Computed values

pyroxene CaMnGe2O6 / r2SCAN+U shifted to the HSE06 gap / refractive index at long wavelengths 1.82 / electronic permittivity 3.31 / refractive index at 589 nm 1.85 / birefringence at long wavelengths 0.055 / birefringence at 589 nm 0.059 / Abbe number 35
Ga2Al3P3Bi2 in Imm2 / DD-r2SCANH / theoretical band gap 0.94 eV
monoclinic Rb2NaTlCl6 in #14 / r2SCAN+rVV10 shifted to the HSE06 gap / refractive index at long wavelengths 1.75 / electronic permittivity 3.05 / refractive index at 589 nm 1.79 / birefringence at long wavelengths 0.002 / birefringence at 589 nm 0.002 / Abbe number 21
triclinic K5Mo4AsO16 in #2 / r2SCAN meta-GGA / density 3.58 g/cm³ / energy above competing phases 17 meV/atom / cohesive energy 5.03 eV/atom
monoclinic Ca2YAgSe4 in #10 / r2SCAN+rVV10 shifted to the HSE06 gap / theoretical onset above band gap 1.23 eV / onset of direct absorption at 10 per μm 3.44 eV / direct absorption at 589 nm 0.063 per μm / efficiency of an ideal solar cell 0.5 μm thick by direct absorption 5.1 %
cubic YTiZn4 in #216 / r2SCAN meta-GGA / reflectance (450 nm) 41 % / reflectance (550 nm) 48 % / reflectance (633 nm) 49 % / reflectance (650 nm) 52 %
A15 Nb3Ga (321) / DFT (PBEsol) / surface energy 2.28 J/m2
orthorhombic FePt5Ga2 in #65 / r2SCAN meta-GGA / elastic constant (C44) 119 GPa / elastic constant (C55) 80.9 GPa / elastic constant (C66) 93.3 GPa
orthorhombic Ba6Ag5 in #71 / r2SCAN meta-GGA / formation energy -0.20 eV/atom
PbGe(PO4)2 in C2/c, (111) surface, ending in 2 O over Pb / r2SCAN meta-GGA / outer atoms move out from slab middle (O) -0.02 Å
HfNiSi in P63mc / HSE06 hybrid DFT / theoretical band gap 0.00 eV
AgNbO3/KNb0.5Sb0.5O3 on SrTiO3(001) / a dielectric-dependent hybrid+SOC / hole barrier from the first layer into the second 1.383 eV / theoretical first layer's gap 2.178 eV / theoretical second layer's gap 4.954 eV
rhombohedral Mo2Ni3Pt3 in #166, 2 + 2 superlattice / r2SCAN meta-GGA / density of states within about 0.4 eV of the Fermi level 1.239 states/eV per atom
L12 Ni3Sn in #221 / DFT (PBEsol) (remark: doubtful) / phonon-limited resistivity at 300 K 33.1 μΩ cm; vs lab value: Ni3Sn (P63/mmc): resistivity 6.5 μΩ cm (single crystal, 300 K, resistivity with current along c)
GaPSb (81.25% Sb)/GaAsSb (75% Sb) heterojunction grown on InAs(001) / HSE06+SOC / electron barrier from the first layer into the second -0.132 eV / hole barrier from the first layer into the second -0.006 eV / theoretical first layer's gap 0.515 eV / theoretical second layer's gap 0.377 eV
tetragonal BaGaAlSe4 in #125, negative charge carriers (e⁻) / r2SCAN+SOC / highest power factor over relaxation time (with a coefficient of at least 100 microvolt per K, 300 K) 2.5 ×10¹⁰ W/(m K² s) / highest power factor over relaxation time (with a coefficient of at least 100 microvolt per K, 600 K) 7.4 ×10¹⁰ W/(m K² s) / highest power factor over relaxation time (with a coefficient of at least 100 microvolt per K, 900 K) 19 ×10¹⁰ W/(m K² s)